HSE06@PBE gives a sheet of GeSb2Se2Te2 (+0.75% biaxial strain in its plane) (remark: doubtful: the step to a band edge, which was taken from another method's bands, may not hold here) a calculated Eg (direct) of 1.094 eV. r2SCAN gives the (010) surface of TiNiGe2 in Pmn21 (11.5 Å film) a work function φ of 4.1 eV. r2SCAN+rVV10 predicts that RbSeBr3 in No. 11 has a volume of 34 Å³/atom. r2SCAN+rVV10 predicts that defect chalcopyrite manganese gallium selenide has a calculated density of 4.92 g/cc, an energy relative to competing phases of -10 meV per atom and an energy of cohesion of 3.68 eV atom⁻¹. r2SCAN+D4 predicts that Ge2Cl in P-3m1 has a minimum eigenvalue of the hole effective-mass tensor of 0.32 m_e, a mh* along the heaviest direction of 9.10 m_e, an energy separation between the highest and second-highest valence bands at the VBM k-point of 0.00 eV and an average in-plane me* of 0.08 m_e. PBE predicts that Hf2SbN2 in No. 139 has a calculated density of 9.47 g/cc, an energy relative to competing phases of 187 meV per atom, an energy of cohesion of 6.35 eV atom⁻¹ and a DOS at the Fermi level of 0.12 per eV per atom. r2SCAN predicts that SrCu2O2 in No. 141 has a calculated density of 5.61 g/cc, an energy relative to competing phases of 22 meV per atom and an energy of cohesion of 4.58 eV atom⁻¹. As measured, it has a density of 5.54 g/cm³ (single crystal, X-ray density, X-ray diffraction). PBE predicts that CsCl-type MgRh in No. 221 has a magnetic moment per atom of 0.0 Bohr magnetons per atom. r2SCAN predicts that Hf2CuAl in No. 123 (same cell size and shape as Ti2CuAl) has a calculated band gap Eg of 0.0 eV. LDA predicts that rocksalt lead selenide has a volume of 28 Å³/atom. Measurements on PbSe (Fm-3m) find a volume of 28.67 Å³/atom (298 K, diffraction). PBEsol predicts that wurtzite ZnO in P63mc (+3.6% biaxial strain in the (0001) plane) has a volume of 12 Å³/atom. Measurements on unstrained ZnO (P63mc) find a volume of 11.80 Å³/atom (diffraction). r2SCAN+U gives MgMnCl4 in P21212 a degree of spin polarisation of a current flowing in the best direction of 0.0 %, a maximal altermagnetic spin-splitting energy of 0.00 eV, an average altermagnetic spin splitting of 0.000 eV and an energy gain of the most stable altermagnetic configuration over the lowest non-altermagnetic one of -0.3 meV per magnetic atom. LDA predicts that L12 CuAu3 (same cell size and shape as LiAu3) has an isotropic Poisson ratio (VRH) of 0.406, a polycrystalline longitudinal elastic wave velocity vl of 3.654 km/s, an isotropic aggregate VS of 1.457 km/s and a Debye temperature from elastic constants of 196.5 K. r2SCAN+rVV10 gives LaCuSb2 in No. 63 a max. eigenvalue of the ωp tensor of 5.43 eV and an ωp,mid/ωp,min of 5.5. PBEsol predicts that C15 ZrMo2 in No. 227 has a lattice parameter a of 7.537 Å, a calculated density of 8.786 g/cc and a mean nearest-neighbour distance of 2.818 Å. In the lab, it shows a = 7.587 Å (MgCu2 type (C15)) and a density of 8605 kg/m³, or 8.605 g/cm³ (C15 Laves, polycrystal, theoretical density from lattice constant, XRD). a learned potential, quasi-harmonic to first order, on a structure that the potential relaxed and DFT didn't predicts that NbP4 in No. 15 has an average linear thermal expansion coefficient at room temperature (machine-learning potential) of 5.2 ppm/K, a mean αL (ML potential, 300–1000 K) of 6.1 ppm/K, a thermodynamic Grüneisen parameter at room temperature computed with a machine-learned interatomic potential of 1.00 and an αV KT (300 K, ML potential) of 2.00 MPa/K. PBE0@PBE predicts that InAl2BN4 in P-42m (-1% uniaxial strain along [001]) has a calculated Eg (direct) of 3.915 eV. r2SCAN gives Zr2Ni3Si in No. 194 a calculated density of 7.65 g/cc, an energy relative to competing phases of 52 meV per atom, an energy of cohesion of 5.64 eV atom⁻¹ and a DOS at the Fermi level of 0.77 per eV per atom. optB86b-vdW gives SnP2Se6 in No. 146 a magnetic moment per atom of 0.0 Bohr magnetons per atom. r2SCAN gives K3W2Cl9 (potassium nonachloroditungstate(III)) in No. 146 a magnetic moment per atom of 0.0 Bohr magnetons per atom. LDA gives an ultrathin sheet of 4H-cadmium iodide in No. 186 (1-layer) a cleaving energy of 0.1 J m-2. PBEsol predicts that AlBNAs in No. 160 ((0001) plane strained biaxially by -2%) has a Debye temperature from elastic constants of 679.6 K. HSE06 gives Sr2FeSbO6 in C2/m a volume of 12 Å³/atom. r2SCAN predicts that HfSnN2 in No. 160 has a calculated density of 8.38 g/cc, an energy relative to competing phases of 316 meV per atom and an energy of cohesion of 5.58 eV atom⁻¹.